Computed values

At the r2SCAN+rVV10 level, orthorhombic Rb2SiAs2 (space group Ibam) shows a heat capacity at 50 K and constant volume of 58.0 J/(mol K), a heat capacity at 100 K and constant volume of 87.5 J/(mol K), a heat capacity at 200 K and constant volume of 109.5 J/(mol K), a heat capacity at 298 K and constant volume of 117.0 J/(mol K), a heat capacity at 600 K and constant volume of 122.5 J/(mol K) and a heat capacity at 1000 K and constant volume of 124.0 J/(mol K).
At the PBEsol+DMFT level, Hf2NbCN2 (space group I4mm) shows a Sommerfeld parameter γ of 4.590 mJ/(mol K²).
According to first-order quasi-harmonic phonons in HSE06 (with r2SCAN's k-mesh correction), rhombohedral MgZrO3 (space group R-3) has a coefficient of linear thermal expansion αL at 300 K, averaged over directions (HSE06 hybrid functional) of 8.7 10⁻⁶/K, a mean αL (HSE06, 300–1000 K) of 10.3 10⁻⁶/K, a thermodynamic Grüneisen parameter at 300 K calculated with the HSE06 hybrid functional of 1.42, a HSE06-calculated thermal pressure slope αV·KT at 300 K of 3.88 MPa/K, a KR (300 K, HSE06) of 146.6 GPa and a HSE06 isobaric heat capacity at 300 K of 96.5 J/(mol K).
According to r²SCAN, orthorhombic Sc3Pt4Zn4 (space group Immm) has a distance to the convex hull of 92 meV per atom, an E_coh per atom of 4.56 eV atom⁻¹, a density of states at the Fermi level of 0.41 per eV per atom, a bare electronic specific heat coefficient γ of 10.7 mJ/(mol K²), a D_calc of 10.27 g cm⁻³ and a formation energy with SOC of -0.840 eV atom⁻¹.
According to r²SCAN, WFe5 (space group F-43m) has a distance to the convex hull of 171 meV per atom, an E_coh per atom of 5.04 eV atom⁻¹, a density of states at the Fermi level of 0.94 per eV per atom, a bare electronic specific heat coefficient γ of 13.26 mJ/(mol K²), a D_calc of 10.34 g cm⁻³ and a formation energy with SOC of 0.175 eV atom⁻¹.
According to r²SCAN, monoclinic Li3Cd2PtO6 (space group C2/m) has a distance to the convex hull of 42 meV per atom, an E_coh per atom of 3.85 eV atom⁻¹, a density of states at the Fermi level of 0.35 per eV per atom, a bare electronic specific heat coefficient γ of 10.1 mJ/(mol K²), a D_calc of 6.78 g cm⁻³ and a formation energy with SOC of -1.391 eV atom⁻¹.
According to r2SCAN+rVV10, La3CBi (space group Pm-3m) has a distance to the convex hull of 18 meV per atom, an E_coh per atom of 5.24 eV atom⁻¹, a density of states at the Fermi level of 0.73 per eV per atom, a bare electronic specific heat coefficient γ of 8.60 mJ/(mol K²), a D_calc of 7.53 g cm⁻³ and a formation energy with SOC of -0.642 eV atom⁻¹.
According to self-consistent phonons (a learned potential corrected by r2SCAN+rVV10, on DFT's structure as the potential relaxed it when warm), rhombohedral ScInTe3 (space group R3m) (temperature: 300) has a SCPH phonon free energy at 300 K using a machine-learned potential corrected to r2SCAN of -52.5 meV per atom, a vibrational entropy at 300 K from SCPH with an r2SCAN-corrected machine-learning potential of 213.5 J/(mol K), a temperature above which the structure is dynamically stable by SCPH with a machine-learning potential corrected to r2SCAN of 0.0 K and a lattice anharmonicity σ at 300 K (SCPH with an r²SCAN-corrected force field, zero-point effects omitted) of 0.24.
According to r²SCAN, RuPtAg (space group P4/nmm) has a distance to the convex hull of 48 meV per atom, an E_coh per atom of 4.96 eV atom⁻¹, a density of states at the Fermi level of 0.64 per eV per atom, a bare electronic specific heat coefficient γ of 4.56 mJ/(mol K²), a D_calc of 14.7 g cm⁻³ and a formation energy with SOC of 0.001 eV atom⁻¹.
According to GGA-PBEsol, rhombohedral Ba2AuN (space group R3m) has an entropy at 298.15 K of 187.04 J/(mol K).
At the r²SCAN level, monoclinic Mg8PtGe2 (space group C2/m) shows a distance to the convex hull of 96 meV per atom, an E_coh per atom of 2.79 eV atom⁻¹, a density of states at the Fermi level of 0.20 per eV per atom, a bare electronic specific heat coefficient γ of 5.3 mJ/(mol K²), a D_calc of 4.12 g cm⁻³ and a formation energy with SOC of -0.316 eV atom⁻¹.
According to PBEsol+DMFT, trigonal Mo2Pt2Se5Te3 (space group P3m1) has a Sommerfeld parameter γ of 19.55 mJ/(mol K²).
At the r2SCAN+rVV10 level, monoclinic K2MnSe3 (space group C2/c) shows a distance to the convex hull of 83 meV per atom, an E_coh per atom of 3.26 eV atom⁻¹, a density of states at the Fermi level of 0.12 per eV per atom, a bare electronic specific heat coefficient γ of 1.68 mJ/(mol K²) and a D_calc of 3.64 g cm⁻³.
According to PBEsol+DMFT, tetragonal RuLiZn2 (space group P4/mmm) has a Sommerfeld parameter γ of 3.876 mJ/(mol K²).
At the PBEsol+DMFT level, monoclinic NbIr (space group P21/m) shows a Sommerfeld parameter γ of 3.392 mJ/(mol K²).
According to r²SCAN, monoclinic Ba3Pd4Zn2 (space group C2/m) has a distance to the convex hull of 27 meV per atom, an E_coh per atom of 3.40 eV atom⁻¹, a density of states at the Fermi level of 0.51 per eV per atom, a bare electronic specific heat coefficient γ of 10.89 mJ/(mol K²) and a D_calc of 7.10 g cm⁻³.
At the r²SCAN level, La2Zr3Sn4 (space group P21/c) shows a distance to the convex hull of 0.0 meV per atom, an E_coh per atom of 5.00 eV atom⁻¹, a density of states at the Fermi level of 0.68 per eV per atom, a bare electronic specific heat coefficient γ of 14.40 mJ/(mol K²), a D_calc of 7.15 g cm⁻³ and a formation energy with SOC of -0.782 eV atom⁻¹.
According to GGA-PBEsol, monoclinic Cu2InAlO4 (space group P2/m) has a lowest ω_opt(Γ) (< 0 if imaginary) of 53.83 cm-1, an isotropically averaged linear thermal expansion coefficient (TEC) at 300 K of 5.392 10⁻⁶/K, a heat-capacity-weighted average of the mode Grüneisen parameters at 300 K of 0.877, a heat capacity Cp at 300 K of 154.32 J/(mol K) and an entropy at 298.15 K of 168.56 J/(mol K).
According to r²SCAN, tetragonal Mn2Au (space group I4/mmm) has a distance to the convex hull of 0.0 meV per atom, an E_coh per atom of 3.64 eV atom⁻¹, a density of states at the Fermi level of 0.24 per eV per atom, a bare electronic specific heat coefficient γ of 1.74 mJ/(mol K²), a D_calc of 10.88 g cm⁻³ and a formation energy with SOC of -0.364 eV atom⁻¹.
Measurements on CoSi (P213) find a Sommerfeld coefficient of 1 mJ/(mol K²) (at a low temperature, from the heat capacity, on a single crystal). At the PBEsol+DMFT level, ε-CoSi (under uniaxial strain of -2.4% in the [110] direction) shows a Sommerfeld parameter γ of 0.946 mJ/(mol K²).
At the r²SCAN level, Ta2S (space group Pbcm) shows a distance to the convex hull of 27 meV per atom, an E_coh per atom of 7.00 eV atom⁻¹, a density of states at the Fermi level of 0.33 per eV per atom, a bare electronic specific heat coefficient γ of 2.31 mJ/(mol K²), a D_calc of 12.41 g cm⁻³ and a formation energy with SOC of -0.712 eV atom⁻¹.
At the PBEsol+DMFT level, Cu3Au-type Pd3Sn shows a Sommerfeld parameter γ of 1.528 mJ/(mol K²).
According to PBEsol+DMFT, tetragonal NiPt5Co2 (space group I4/mmm) has a Sommerfeld parameter γ of 170.96 mJ/(mol K²).
According to r²SCAN, monoclinic BaPt2SnSb (space group P21/m) has a distance to the convex hull of 3 meV per atom, an E_coh per atom of 4.74 eV atom⁻¹, a density of states at the Fermi level of 0.45 per eV per atom, a bare electronic specific heat coefficient γ of 5.35 mJ/(mol K²), a D_calc of 10.55 g cm⁻³ and a formation energy with SOC of -0.866 eV atom⁻¹.